{"formula": "K₂Sr₂OI₄", "sg": "Ibam", "xc": "r2SCAN+rVV10", "magnetization M [Bohr magnetons per atom]": 0.00}
{"formula": "IrSeBr", "sg": "P-3m1", "xc": "DFT (r2SCAN)", "mass per unit volume [g/cc]": 8.24, "ΔE vs. competing phases [meV/atom]": 25, "E_coh [eV/atom]": 4.03}
{"formula": "KGeIO₆", "sg": "P312", "xc": "r2SCAN, for one domain at 0 K", "unsigned longitudinal piezoelectric modulus d in the c direction [pC/N]": 0.0}
{"formula": "P₃NSe₃", "sg": "R3", "xc": "r2SCAN+rVV10", "ε(0)": 10.7}
{"formula": "intermetallic PrAg₂Zn", "sg": "Fm3̄m", "xc": "DFT (r2SCAN)", "enthalpy of formation [eV/atom]": -0.17}
{"formula": "ordered SbTe₀.₅Se₀.₅", "sg": "P3m1", "xc": "PBE+D3(BJ)", "lattice constant a [angstrom]": 4.196, "c [angstrom]": 22.68}
{"formula": "Sr₃BiO₃Cl₃", "sg": "Pnma", "xc": "r2SCAN+rVV10", "enthalpy of formation [eV/atom]": -2.69}
{"formula": "VO", "sg": "C2/m", "xc": "DFT (r2SCAN)", "mass per unit volume [g/cc]": 5.46, "E_coh [eV/atom]": 5.99, "density of states at the Fermi level [per eV per atom]": 0.68, "expt.": "VO (cubic, Fm-3m): cohesive energy = 6.1555 eV per atom (0 K); VO (cubic, defect NaCl type, Fm-3m): density = 5.76 g/cm³"}
{"formula": "CoMnAs2", "sg": "Pmn21", "case": "(100) surface, 5.2 Å film", "xc": "DFT-PBE", "electron work function [eV]": 4.55}
{"formula": "InGaPAs", "sg": "R3m", "case": "(112̄0)-oriented surface, 8.3 Å thick film", "xc": "PET-OMat-S (machine-learned potential)", "surface energy per unit area [J m⁻²]": 0.55}
{"formula": "ordered Mg₀.₅Zn₀.₅Pt", "sg": "P4/mmm", "xc": "DFT (r2SCAN)", "mass per unit volume [g/cc]": 13.46, "ΔE vs. competing phases [meV/atom]": 5, "E_coh [eV/atom]": 4.41, "density of states at the Fermi level [per eV per atom]": 0.22}
{"formula": "intermetallic La₅ThAl₂", "sg": "Amm2", "xc": "DFT-PBEsol", "ρ(300 K) for 8 nm × 8 nm wire [micro-ohm cm]": 186.7}
{"formula": "antifluorite Li2Se", "sg": "Fm-3m", "xc": "r2SCANh", "V/N [Å3/atom]": 17.9, "expt.": "volume = 18.05 Å³/atom (diffraction)"}
{"formula": "MoSiC₂", "sg": "P6₃mc", "case": "with the lattice vectors of ZrSiC₂", "xc": "MS2", "calculated bandgap energy [eV]": 0.00}
{"formula": "LiAlSi", "sg": "F-43m", "case": "at 5 GPa", "xc": "DFT-PBEsol", "lowest optical phonon frequency at Γ (imaginary shown as negative) [cm-1]": 377.7}
{"formula": "Rb2KWO3F3", "sg": "Fmm2", "xc": "hybrid DFT (HSE06)", "calculated lowest direct bandgap [eV]": 5.05}
{"formula": "Li5NI2", "sg": "Immm", "xc": "hybrid DFT (HSE06)", "calculated lowest direct bandgap [eV]": 3.55}
{"formula": "ordered Cs₂Te₀.₅S₂.₅", "sg": "P1", "xc": "hybrid DFT (HSE06)", "calculated lowest direct bandgap [eV]": 2.24, "calculated band gap including spin-orbit coupling [eV]": 2.23}
{"formula": "antifluorite disodium oxide", "case": "carriers: electrons", "xc": "a thermal average over PBEsol's bands (fitted to HSE06's)", "conduction-band conductivity mass m*σ based on HSE06 band energies [m0]": 0.390}
{"formula": "rock-salt RbI", "sg": "Fm-3m", "xc": "DFT (LDA)", "hole effective mass mh* harmonically averaged over directions [m0]": 0.890, "polycrystalline shear modulus in the Voigt-Reuss-Hill approximation [GPa]": 6.28, "Hill Young's modulus EH [GPa]": 16.52, "elastic modulus C11 [GPa]": 38.00, "elastic modulus C12 [GPa]": 3.19, "expt.": "shear modulus = 5.03 GPa, Young's modulus = 13 GPa (polycrystal, 298 K), C11 = 25.56 GPa (cubic, single crystal, 300 K), C12 = 3.75 GPa (rock salt, single crystal)"}
{"formula": "silver copper sulfide (Ag₃CuS₂)", "sg": "I4₁/amd", "xc": "hybrid DFT (HSE06)", "calculated lowest direct bandgap [eV]": 0.98, "expt.": "optical gap = 1.05 eV (at room temperature, by diffuse reflectance, on a powder)"}
{"formula": "BaMn2BiSb", "sg": "Cmcm", "xc": "DFT (r2SCAN)", "maximum atomic magnetic moment μ_max [μ_B]": 4.20, "net magnetization [T]": 0.00, "min(E_non-FM) − EFM [meV per magnetic atom]": -280}
{"formula": "AgAlTe₂ (silver aluminium telluride)", "sg": "I4̄2d", "xc": "DFT-PBE", "lowest optical phonon frequency at Γ (imaginary shown as negative) [cm-1]": 32.54}
{"formula": "TiVCN", "sg": "P3m1", "xc": "PET-OMat-S (machine-learned potential)", "elastic modulus C44 [GPa]": 115.2, "Hill-averaged Poisson ratio": 0.250, "aggregate compressional wave velocity VP [km/s]": 9.535, "polycrystalline transverse sound velocity [km/s]": 5.507, "ΘD (elastic) [K]": 858.6}